Computed values

| compound | symmetry | system | theory | remark | ΔHf [eV per atom] | experiment |
|---|---|---|---|---|---|---|
| Sr4Ag | I4/m | - | DFT (r2SCAN) | - | -0.07 | - |
| Tl₂Ag₂GeTe₄ | Fmm2, no. 42 | - | r²SCAN+rVV10 | - | -0.19 | - |
| L12 LaSn3 | Pm-3m | - | DFT (r2SCAN) | - | -0.56 | formation enthalpy -60.6 kcal/mol, or -0.657 eV/atom (AuCu3 type) |
| TlBiCuCl₆ | C2, no. 5 | - | r²SCAN+U+rVV10 | - | -0.99 | - |
| Sr₂CuPtO₆ | I4/m, no. 87 | - | DFT (r2SCAN) | - | -1.63 | - |
| Sn₃WO₆ | C2/c, no. 15 | - | DFT (r2SCAN) | - | -1.64 | - |
| Magnéli phase tetravanadium heptoxide | - | - | r²SCAN+U | - | -2.51 | formation enthalpy -2692 kJ/mol (powder, 298.15 K, combustion calorimetry) |
| MnPbO₃ | R3̄, no. 148 | - | DFT (PBEsol) | - | -1.55 | - |
| Ba₂InGa₄Ge₃ | P4̄m2, no. 115 | - | DFT (r2SCAN) | - | -0.41 | - |
| Sc₃PdN | Pm3̄m, no. 221 | - | DFT (r2SCAN) | - | -1.19 | - |
| AuCu₄InSn₂ | Pmm2, no. 25 | - | hybrid DFT (HSE06) | doubtful: it relaxed to a cell whose proportions differ from the given one's by over 8% | 0.06 | - |
| FeNi₃Pt | P1̄, no. 2 | - | DFT (r2SCAN) | - | -0.13 | - |
| Mo₂Al₃ | C2/m, no. 12 | - | MS-PBEl | - | -0.18 | - |
| Ba₃Co₂O₆ | I4/mmm, no. 139 | - | DFT (PBEsol) | - | -1.95 | - |
| In₃GaP₄ | P4̄3m, no. 215 | - | DFT (r2SCAN) | - | -0.40 | - |
| BaZnS2 | Pnma | - | r²SCAN+rVV10 | - | -1.70 | - |
| Sc₂SnO₅ | Amm2, no. 38 | - | DFT (r2SCAN) | - | -3.06 | - |
| TiPtZn₂ | F4̄3m, no. 216 | - | DFT (r2SCAN) | - | -0.60 | - |
| KZn4(BO3)3 | P2/c | - | r²SCAN+rVV10 | - | -2.15 | - |
| NiFeTeO6 | P42nm | - | r²SCAN+U | - | -1.26 | - |
| Ta₄Pt₂C | Fd3̄m, no. 227 | - | DFT (r2SCAN) | - | -0.66 | - |
| MnIr5Ga4 | P4/mmm | - | DFT (r2SCAN) | - | -0.46 | - |
| CuCo₃O₇ | P1̄, no. 2 | - | DFT (r2SCAN) | - | -1.01 | - |
| MgPd₄Au₄ | I4/mmm, no. 139 | spin-unpolarized | DFT (r2SCAN) | - | -0.30 | - |